| compound | space group | case | theory | remark | result | observed |
|---|---|---|---|---|---|---|
| rhombohedral ordered Mg0.5Zn0.5O | R3m, rhombohedral | - | DFT-PBEsol | - | mass per unit volume 4.259 g/cm^3; ⟨d_NN⟩ 1.970 angstrom; a-axis lattice constant 3.234 angstrom; lattice constant c 15.71 angstrom; average nearest-neighbor distance at the 4-coordinate O site 1.975 angstrom | - |
| ZnS | P63/mmc | - | DFT-r2SCAN | - | total energy per atom referenced to the zinc-blende (B3) structure 339.8 meV atom⁻¹ | - |
| monoclinic Co3Cr2F15 | C2/c, monoclinic | - | r2SCAN+U | - | formation energy from the elements -2.50 eV per atom | - |
| hexagonal Pt3Ir | P-6m2, hexagonal | - | RPBE | - | calculated band-gap energy 0.00 eV | - |
| HoTi2B6 | P6/mmm | - | DFT-PBE | 4f moments left out | magnetic moment per atom 0.00 μB per atom | - |
| monoclinic Hf2TiVO8 | Cm, monoclinic | uniaxial [001] strain of -2.25%, laterally clamped | DFT-PBEsol | doubtful | hole eff. mass (directional harmonic avg.) 5.518 m_0 | - |
| hexagonal Ca3Au5 | P-62m, hexagonal | - | DFT-PBEsol | - | magnetic moment per atom 0.00 μB per atom | - |
| rhombohedral LiYSe2 | R-3m, rhombohedral | - | r2SCAN+rVV10 | - | magnetic moment per atom 0.00 μB per atom | - |
| monoclinic SnSi2Ge3 | Cc, monoclinic | ε_biax = +1.5% in the (001) plane | GFN1-xTB (tight binding) | - | energy difference ΔE with respect to the unstrained lattice 4.838 meV atom⁻¹; average in-plane normal stress (+ tensile, − compressive) 2.062 GPa | - |
| SrCd2In | I4/mcm | wavelength: 532, thickness: 10 | r2SCAN, for the best-conducting or the mean polarisation | - | E_pl of the lowest plasmon mode (best-conducting or average polarization) 8.76 eV | - |
| tetragonal BaS3 | P-42_1m, tetragonal | ε_biax = -1% in the (110) plane | HSE06@PBE | - | calculated E_g (direct) 2.357 eV | BaS3 (P-421m): optical gap 2.6 eV (give or take 0.1, at room temperature, from a Tauc plot of transmittance, on a polycrystalline film) |
| monoclinic GeHCl3 | P2_1/c, monoclinic | - | r2SCAN+D4 | - | magnetic moment per atom 0.00 μB per atom | - |
| NbSe4 | Pccm | - | r2SCAN, for the best-conducting or the mean polarisation | - | photon energy at which the imaginary part of the interband dielectric function reaches 1 (highest-conductivity polarization or polarization average) 2.24 eV; E_pl of the lowest plasmon mode (best-conducting or average polarization) 1.19 eV | - |
| TaB | Cmcm | - | DFT-PBEsol | - | electron-phonon coupling parameter 0.239; electron mean free path at 300 K 18.00 nm | - |
| LaScTeSe2 | Pnma | - | DFT-r2SCAN | - | mass per unit volume 5.49 g/cm^3; energy relative to competing phases 32 meV atom⁻¹; E_coh 5.04 eV per atom | - |
| cubic CuCoCr4S8 | F-43m, cubic | - | DFT-r2SCAN | - | maximum on-site magnetic moment 2.68 Bohr magnetons; magnetization 0.40 T; absolute spin polarisation at the Fermi level 76 %; energetic preference for ferromagnetism over the lowest-lying alternative ordering -39 meV per magnetic atom | - |
| Y3ScB8 | P6/mmm | - | DFT-PBEsol | - | speed of sound (shear waves, polycrystal) 5.845 km/s; Debye temperature derived from elastic moduli 849.8 K | - |
| Cs2CoPdF6 | I4/mmm | - | r2SCAN+rVV10 | - | mass per unit volume 5.84 g/cm^3; E_coh 4.02 eV per atom | - |
| GaAlAsSb | P3m1 | (11-20) surface, 6.2 Å film | DFT-PBEsol | - | E_vac − E_VBM 5.07 eV | - |
| tetragonal B2NP | P-4m2, tetragonal | - | GW (G0W0@LDA) | - | calculated E_g (direct) 1.609 eV | - |
| monoclinic Zr(BO3)F | P2_1/m, monoclinic | - | DFT-HSE06 | - | magnetic moment per atom 0.00 μB per atom | - |
| InAl2NAs2 | I-4m2 | - | PET-OMAD-S (machine-learned potential) | - | volume per atom 19.1 Å^3/atom | - |
| tetragonal WCu2Pt | P4/mmm, tetragonal | constrained to the WMo2Pt lattice | DFT (LDA) | - | average DOS within approximately ±0.2 eV of the Fermi level 1.404 states/eV per atom; Fermi-surface average of v_F 2.465 10⁵ m/s | - |
| hexagonal PrHoAl4 | P6/mmm, hexagonal | - | DFT-r2SCAN | - | volume per atom 21.9 Å^3/atom | - |
| tetragonal BaAuPb3 | I4mm, tetragonal | - | r2SCAN, from the elastic constants | - | longitudinal sound velocity v_l (polycrystalline average) 2.42 km/s; polycrystalline shear wave velocity v_s 0.98 km/s; Debye temperature (T_D) derived from the elastic tensor 104 K | - |
| orthorhombic Rb2Sr(O2)2 | Ibam, orthorhombic | - | DFT-r2SCAN | - | ion-clamped dielectric constant (r²SCAN) 2.71 | - |
| tetragonal Ti4Ru | I4/m, tetragonal | - | DFT-r2SCAN | - | mass per unit volume 6.06 g/cm^3; energy relative to competing phases 16 meV atom⁻¹; E_coh 5.34 eV per atom; electronic density of states at the Fermi level N(E_F) 1.30 per eV per atom | - |
| tetragonal TiAgNiAl | P4mm, tetragonal | - | DFT-PBEsol | - | K_0 136 GPa | - |
| rock-salt PbSe | Fm-3m, cubic | - | DFT-PBE | - | volume per atom 29.9 Å^3/atom | volume 28.71 Å³/atom (diffraction) |
| Ti2ZnB2 | P-6m2 | - | DFT-PBE | - | mass per unit volume 5.02 g/cm^3; energy relative to competing phases 65 meV atom⁻¹; E_coh 5.49 eV per atom; electronic density of states at the Fermi level N(E_F) 0.66 per eV per atom | - |
| trigonal La2IrBr2 | P-3m1, trigonal | - | r2SCAN+rVV10 | - | magnetic moment per atom 0.00 μB per atom | - |
| LiBaAs | P-6m2 | - | DFT-PBEsol | - | frequency of the lowest Γ-point optical mode (negative values denote imaginary frequencies) 78.89 cm^-1 | - |